orthorhombic GaF3 (space group Cmcm)
functional: r2SCAN meta-GGA
bulk modulus K: 48 GPa
experimental value: GaF3 (R-3c): bulk modulus = 28 GPa (powder, angle-dispersive X-ray diffraction up to 10 GPa)

orthorhombic Ag2GeTeS2 (space group Imm2), F_Te defect, growth conditions most conducive to defect formation
functional: r2SCAN+rVV10 with HSE06 band edges
defect formation energy at the valence band maximum (q = +1): 1.03 eV
defect formation energy at the valence band maximum (q = 0): 1.42 eV
defect formation energy at the valence band maximum (q = -1): 2.03 eV

monoclinic MnB2O4 (space group P21/c)
functional: r2SCAN+U shifted to the HSE06 gap
zero-frequency electronic refractive index: 1.76
high-frequency dielectric constant ε∞: 3.09
n(589 nm): 1.77
double refraction at long wavelengths: 0.021
birefringence at 589 nm: 0.021
Abbe number Vd: 75

tetragonal Au2Sr4BaO8 (space group I4/mmm), temperature: 300 K
functional: r2SCAN meta-GGA
κph: 4.1 W m-1 K-1
κL (isotopically pure): 4.1 W m-1 K-1
κ_lat (grain size 100 nm): 3.0 W m-1 K-1
lattice thermal diffusivity (D_lat): 1.8 mm²/s
CV per unit volume: 2.26 MJ/(m³ K)
heat-capacity-weighted anharmonic linewidth-to-frequency ratio in percent: 2.8

K3Ca2UO6 (space group C2/m)
functional: r2SCAN+U
E_above_hull: 0.0 meV/atom
volumetric mass density: 4.56 g/cm^3

orthorhombic Ag3CuSr4 (space group Pmm2)
functional: r2SCAN meta-GGA
copper 3d occupation number per atom: 9.9
normalized first moment of the occupied Cu 3d projected density of states about EF: -2.70 eV
silver 4d occupation number per atom: 9.9
normalized first moment of the occupied Ag 4d projected density of states about EF: -5.09 eV

orthorhombic CrFr2S2 (space group Ibam)
functional: r2SCAN+rVV10
avg. Bader charge (Fr): 0.77 e
avg. Bader charge (Cr): 1.12 e
avg. Bader charge (S): -1.33 e

tetragonal Nb4BaO6 (space group P4/mmm), temperature: 300 K
functional: r2SCAN meta-GGA
remark: metallic, and in good metals electrons carry most of the heat; the lattice part leaves out scattering by electrons, so may be too high
electronic thermal conductivity from the Wiedemann–Franz law at room temperature: 29 W m-1 K-1
phononic part of the thermal conductivity for heat flow along the crystallographic a axis: 14 W m-1 K-1
b-axis lattice thermal conductivity: 14 W m-1 K-1
κL along c: 6.8 W m-1 K-1